DFT results

r2SCAN gives Mg2Ti3 (C2/m, No. 12) (spin-restricted) a mass density of 3.36 g cm⁻³, an E_coh per atom of 3.45 eV atom⁻¹ and a D(EF) of 0.615 per eV per atom.

r²SCAN+U gives Ca2FeO6Sb (I4/m, No. 87) an electron band mass of 1.80 m₀.

r2SCAN predicts that Au8V (I4/mmm, No. 139) has a magnitude of ms(V) with SOC of 2.49 Bohr magnetons.

r²SCAN+U predicts that chromium niobate (Pbcn, No. 60) has an average Bader charge of Cr of 1.90 e, an average Bader charge of Nb of 2.91 e and an average Bader charge of O of -1.20 e.

r2SCAN gives GaNi4SbZr2 (P-3m1, No. 164) a color coordinate L* of 75, an a* of -1, a CIELAB b* of -3 and a C* (CIELAB color) of 3.

When unstrained CuNbO3 (C2/m) is measured, the smallest direct gap is 2.09 eV (powder, diffuse reflectance). HSE06 predicts that CuNbO3 (C2/m, No. 12) ((001) biaxial strain, ε = -2%) has a computed smallest direct gap of 2.524 eV, a strain energy of 4.292 meV/atom and a mean in-plane stress (negative in compression) of -2.515 GPa.

r²SCAN+rVV10 gives C16H16O2 (P21/c, No. 14) an enthalpy of formation of -0.13 eV atom⁻¹.

HSE06 gives AuLaS2(010) (C2/m, No. 12) (d_slab = 6.9 Å) an E_vac − E_VBM of 5.35 eV.

r²SCAN+rVV10 predicts that Al2Cl8CsGa (R-3, No. 148) has a number of electrons in occupied 5p states per Cs atom of 6.0, a centre of gravity of the occupied Cs 5p states with respect to the top of the valence band of -6.49 eV, a number of electrons in occupied 4s states per Ga atom of 2.0, a centre of gravity of the occupied Ga 4s states with respect to the top of the valence band of -2.05 eV, a number of electrons in occupied 4p states per Ga atom of 0.7 and a number of electrons in occupied 3p states per Al atom of 1.5.

r2SCAN predicts that Cu3MnS4 (P-43m) has an electron band mass of 3.20 m₀.

r²SCAN+rVV10 gives a cubic YN(100)/cubic ZnS(100) stack a work per unit area to separate the interface into two free surfaces of 1.15 J/m², a shortest interatomic distance across the interface of 1.98 angstrom and an interface dipole potential of -1.66 eV.

r2SCAN predicts that rocksaline MgMoN2 has an average linear thermal expansion coefficient at 100 K of 1.3 ×10⁻⁶ K⁻¹, an average linear thermal expansion coefficient at 200 K of 3.9 ×10⁻⁶ K⁻¹, an average linear thermal expansion coefficient at 300 K of 5.6 ×10⁻⁶ K⁻¹, an average linear thermal expansion coefficient at 400 K of 6.5 ×10⁻⁶ K⁻¹, an average linear thermal expansion coefficient at 500 K of 7.0 ×10⁻⁶ K⁻¹ and an average linear thermal expansion coefficient at 700 K of 7.5 ×10⁻⁶ K⁻¹.

r²SCAN+rVV10 predicts that C8H7FO2 (P21/c, No. 14) has a me*[100] of 2.8 m₀ and an electron m* (∥ b) of 13 m₀.

r2SCAN predicts that MnPd12Au5 (C2/m) has a number of electrons in occupied 3d states per Mn atom of 5.4, a normalized first moment of the occupied Mn 3d projected density of states about EF of -2.84 eV, a number of electrons in occupied 4d states per Pd atom of 9.4, a normalized first moment of the occupied Pd 4d projected density of states about EF of -2.21 eV, a number of electrons in occupied 5d states per Au atom of 9.7 and a normalized first moment of the occupied Au 5d projected density of states about EF of -4.04 eV.

r2SCAN predicts that anatase-type NOTa has a mass density of 8.929 g cm⁻³, an average nearest-neighbor distance ⟨dNN⟩ of 1.950 angstrom, an a-axis lattice constant of 3.908 angstrom, a unit-cell parameter c of 10.28 angstrom and a ⟨d⟩ from the Ta site to its 5 NNs of 1.996 angstrom.

PBEsol predicts that the (100) surface of Nb3WMo2 (Cmmm) (9.0 Å film) has a D(E) averaged from about 0.2 eV below to about 0.2 eV above EF of 0.879 states/eV per atom.

As measured, LuBO3 (R-3c) has a volume of 11.31 Å³/atom (diffraction). r2SCAN gives calcite LuBO3 (R-3c) a mean atomic volume of 11.3 Å³ per atom.

r2SCAN gives LaCoRhAs2 (P4/nmm) an EFG tensor eigenvalue Vzz for La of -1.93 ×10²¹ V/m², a (Vxx − Vyy)/Vzz at the La site of 0.00, a La quadrupolar coupling constant CQ (absolute value) of 9.63 MHz, a La NQR frequency ν_NQR (highest line) of 2.06 MHz, an EFG tensor eigenvalue Vzz for Co of -3.83 ×10²¹ V/m² and a (Vxx − Vyy)/Vzz at the Co site of 0.00.

r2SCAN gives Ni8GeSi7 (P-1) a Ni root mean square displacement (1D RMSD) at 298 K of 0.067 angstrom, a Ge root mean square displacement (1D RMSD) at 298 K of 0.067 angstrom and a Si root mean square displacement (1D RMSD) at 298 K of 0.070 angstrom.

r2SCAN predicts that Co4Ir9Nb11 (Cmmm, No. 65) has a density of electronic states at εF of 0.47 per eV per atom.

r2SCAN gives gamma-Ba4O9Ta2 (P63/m, No. 176) (remark: without LO-TO splitting) a highest phonon wavenumber at q = 0 (without LO–TO splitting) of 803 1/cm.

r²SCAN+U gives Cu3GaO14V4 (P1, No. 1) an enthalpy of formation of -1.93 eV atom⁻¹.

r2SCAN gives Ag6Pd5 (C2/m, No. 12) a color coordinate L* of 79, an a* of 1, a CIELAB b* of 2 and a C* (CIELAB color) of 3.

HSEsol predicts that a two-dimensional structure of Hf3S4Se2 (P31m, No. 157) (3-layer stack) has a computed smallest direct gap of 2.220 eV.

r2SCAN predicts that Mg2Au9 (C2/m) has a plasma frequency ωp of 6.51 eV, an RMS Fermi velocity of 10.7 ×10⁵ m/s, a ρλ of 13.0 ×10⁻¹⁶ Ω m², a lowest Drude plasma frequency of 6.09 eV, a largest principal plasma frequency of 6.73 eV and a resistivity scaling figure of merit ρλ for the best axis of 12.0 ×10⁻¹⁶ Ω m².

r²SCAN+SOC gives B4Fe5Zr2 (Fmmm, No. 69) a m_orb(Zr) for M ∥ c of -0.002 Bohr magnetons.

r²SCAN+U shifted to the HSE06 gap gives double perovskite Ca2NiO6W a zero-frequency electronic refractive index of 2.13, a high-frequency dielectric constant of 4.55, an optical constant n at 589 nm of 2.20, a long-wavelength Δn of 0.019, a refractive-index anisotropy at 589 nm of 0.022 and an Abbe number of 23.

r²SCAN+rVV10 with HSE06 band edges predicts that a vacancy on the Sb sublattice in ordered AlSb0.25As0.75 (P-43m, No. 215) (under the most favorable growth conditions for the defect) (remark: further charges may be stable) has an E_f(q = +3, EF = E_VBM) of 2.28 eV, an E_f(q = +2, EF = E_VBM) of 2.27 eV, an E_f(q = +1, EF = E_VBM) of 2.23 eV, an E_f(q = 0, EF = E_VBM) of 3.18 eV, an E_f(q = -1, EF = E_VBM) of 4.11 eV and an E_f(q = -2, EF = E_VBM) of 6.15 eV.

r²SCAN+rVV10 gives a body-centered tetragonal In(110)/rhombohedral MgCO3(10-14) stack (remark: this method failed a lab check: work of separation) a work per unit area to separate the interface into two free surfaces of 0.278 J/m².

r²SCAN+rVV10 predicts that Cl4NpO2Rb2 (C2/m, No. 12) has a magnitude of ms(Np) with SOC of 0.75 Bohr magnetons and a total spin moment (SOC included) of 0.93 μB per formula unit.

r2SCAN predicts that InNbRh (P63/mmc, No. 194) has an EFG tensor eigenvalue Vzz for Rh of 2.09 ×10²¹ V/m², a (Vxx − Vyy)/Vzz at the Rh site of 0.00, an EFG tensor eigenvalue Vzz for In of 3.85 ×10²¹ V/m², a (Vxx − Vyy)/Vzz at the In site of 0.00, an In quadrupolar coupling constant CQ (absolute value) of 71.8 MHz and an In NQR frequency ν_NQR (highest line) of 12.0 MHz.

r2SCAN predicts that CaGeSr(001) (Pnma, No. 62) has a surface energy σ of 0.69 J/m².